Compound & Symmetry & Theory & Result & measured \\
\hline
Rh2TaIn & I4/mmm & DFT-r2SCAN & energy above hull 0.0 meV/atom; cohesive energy 5.85 eV/atom; states at Fermi level 0.42 per eV per atom; unenhanced Sommerfeld coefficient 4.00 mJ/(mol K²); density 13.05 g/cm³; formation energy with spin-orbit coupling -0.547 eV/atom & - \\
Ti3ScSb2 & I4mm & DFT-r2SCAN & energy above hull 16 meV/atom; cohesive energy 4.53 eV/atom; states at Fermi level 0.58 per eV per atom; unenhanced Sommerfeld coefficient 8.22 mJ/(mol K²); density 5.96 g/cm³; formation energy with spin-orbit coupling -0.666 eV/atom & - \\
Mn11Ge8 & Pnma & DFT-r2SCAN & energy above hull 27 meV/atom; cohesive energy 3.66 eV/atom; states at Fermi level 0.45 per eV per atom; unenhanced Sommerfeld coefficient 19.9 mJ/(mol K²); density 7.35 g/cm³ & density 7.39 g/cm³ (orthorhombic, X-ray) \\
Th2PbN2 & I4/mmm & DFT-r2SCAN & energy above hull 0.0 meV/atom; cohesive energy 6.41 eV/atom; states at Fermi level 0.32 per eV per atom; unenhanced Sommerfeld coefficient 3.80 mJ/(mol K²); density 9.65 g/cm³; formation energy with spin-orbit coupling -1.592 eV/atom & - \\
V8TaZr3 & R3m & DFT-r2SCAN & energy above hull 73 meV/atom; cohesive energy 5.16 eV/atom; states at Fermi level 1.51 per eV per atom; unenhanced Sommerfeld coefficient 42.8 mJ/(mol K²); density 7.26 g/cm³; formation energy with spin-orbit coupling 0.037 eV/atom & - \\
Sn15Sr2Ba2 & R-3m & DFT-r2SCAN & energy above hull 160 meV/atom; cohesive energy 3.23 eV/atom; states at Fermi level 0.56 per eV per atom; unenhanced Sommerfeld coefficient 24.9 mJ/(mol K²); density 6.26 g/cm³; formation energy with spin-orbit coupling -0.250 eV/atom & - \\
USeF & P-6m2 & DFT-r2SCAN & energy above hull 0.0 meV/atom; cohesive energy 5.69 eV/atom; states at Fermi level 0.10 per eV per atom; unenhanced Sommerfeld coefficient 0.72 mJ/(mol K²); density 9.14 g/cm³; formation energy with spin-orbit coupling -2.683 eV/atom & - \\
AlMg14Ca & Amm2 & DFT-r2SCAN & energy above hull 55 meV/atom; cohesive energy 1.84 eV/atom; states at Fermi level 0.44 per eV per atom; unenhanced Sommerfeld coefficient 16.8 mJ/(mol K²); density 1.83 g/cm³ & - \\
Ni2Ca3Ge4 & C2/m & DFT-r2SCAN & energy above hull 48 meV/atom; cohesive energy 4.05 eV/atom; states at Fermi level 0.39 per eV per atom; unenhanced Sommerfeld coefficient 8.37 mJ/(mol K²); density 4.68 g/cm³ & - \\
Ag7SeS3 & Cm & DFT-r2SCAN & energy above hull 41 meV/atom; cohesive energy 2.94 eV/atom; states at Fermi level 0.35 per eV per atom; unenhanced Sommerfeld coefficient 8.9 mJ/(mol K²); density 6.79 g/cm³ & - \\
Ga2CuMg2 & C2/m & DFT-r2SCAN & energy above hull 39 meV/atom; cohesive energy 2.76 eV/atom; states at Fermi level 0.33 per eV per atom; unenhanced Sommerfeld coefficient 3.95 mJ/(mol K²); density 4.77 g/cm³ & - \\
cubic CoSe2 & - & DFT-r2SCAN & energy above hull 10 meV/atom; cohesive energy 3.59 eV/atom; states at Fermi level 0.26 per eV per atom; unenhanced Sommerfeld coefficient 1.86 mJ/(mol K²); density 7.07 g/cm³ & Sommerfeld coefficient 18 mJ/(mol K²) (from the heat capacity, on a single crystal), density 7.1618 g/cm³ (300 K) \\